Simulation summary

wurtzite AgBr (P63mc) | PBEsol (remark: doubtful) | static εr: 7.1 [measured: AgBr (bromirite, Fm-3m): static permittivity = 12.4]
β-Li2SO4 (P21/c) | r2SCAN+rVV10 | static εr: 4.4
CaZnGeO4 (I-4, No. 82) | r²SCAN | static εr: 12.0
NaGa(SO4)2 (C2/m, No. 12) | r²SCAN | static εr: 7.3
LiSbS2 (C2/m) | r2SCAN+rVV10 | static εr: 23.1
SrBi2O6 (strontium bismuth oxide) (P-31m, No. 162), +3% axial strain along [0001] at fixed cross-section | PBEsol | static εr: 12.0
Li2MgC2O6 (R-3, No. 148) | PBE | static εr: 8.2
KNO3 (C2/c, No. 15) | r²SCAN | static εr: 5.0 [measured: KNO3 (Pnma): static permittivity = 4.37 (powder, 293 K, radio-frequency dielectric measurement)]
LiAlO2 (lithium aluminum oxide) (Fmm2, No. 42) | r²SCAN | static εr: 4.7
TlGeI2Cl (Cm, No. 8) | r2SCAN+rVV10 | static εr: 37.8
half-Heusler ZrPtSn | r²SCAN | static εr: 19.7
Mg(HCO2)2 (P2_1/c, No. 14) | r²SCAN | static εr: 4.9
KCu3Te2 (potassium copper telluride) (C2/m, No. 12) | r²SCAN | static εr: 14.0
Rb2SiAs2 (Ibam, No. 72) | r2SCAN+rVV10 | static εr: 8.9
ordered Li2Se0.5S0.5 (R-3m, No. 166), superlattice, 1/1 stacking | PBE | static εr: 8.1
BaPbTi2O6 (barium lead titanium oxide) (I4mm, No. 107) | PBEsol | static εr: 185.6
ScAlN2 (P3m1), at 15 GPa | PBEsol (remark: doubtful) | static εr: 36.7
Pb2WO5 (lead tungsten oxide) (C2/m, No. 12) | r²SCAN | static εr: 18.0 [measured: Pb2WO5 (phase not stated): static permittivity = 16.4 (ceramic, microwave frequency)]
TlNO3 (Pnma, No. 62) | r2SCAN+rVV10 | static εr: 11.9
α-quartz SiO2 (P3221) | r2SCAN+D3(BJ)-ATM | static εr: 4.5 [measured: static permittivity = 4.52 (quartz)]
ordered Mg0.5Zn0.5O (P-4m2, No. 115), (001) in-plane biaxial strain of +0.75% | PBE | static εr: 7.8
Er5Sc11O24 (erbium scandium oxide) (P-1, No. 2) | PBEsol | static εr: 16.7
Pb2SnBr6 (lead tin bromide) (C2/m, No. 12) | r2SCAN+rVV10 | static εr: 40.4
NaBiZr2O6 (sodium bismuth zirconium oxide) (R3, No. 146), biaxially strained by +2% in the (10-10) plane, cell otherwise fixed | r²SCAN | static εr: 38.6
RuSi2 (Cmce) | r²SCAN | static εr: 34.4
cubic InP (F-43m, No. 216) | PBEsol (remark: doubtful) | static εr: 15.2 [measured: static permittivity = 12.4 (300 K)]
K2OSeCl4 (P4mm, No. 99) | r²SCAN | static εr: 9.7
SeO2 (Ama2, No. 40) | r²SCAN | static εr: 9.7
CaSnO3 (R3c) | r²SCAN | static εr: 14.4 [measured: CaSnO3 (Pnma): static permittivity = 14 (ceramic)]
PaReO6 (protactinium rhenium oxide) (R-3, No. 148) | r²SCAN | static εr: 203.3
WSeTe (P63mc), -0.75% biaxial strain in the (0001) plane | PBE+D3(BJ) | static εr: 15.8
Y2CdS4 thiospinel, at 1.5 GPa | r2SCAN+D3(BJ)-ATM | static εr: 12.5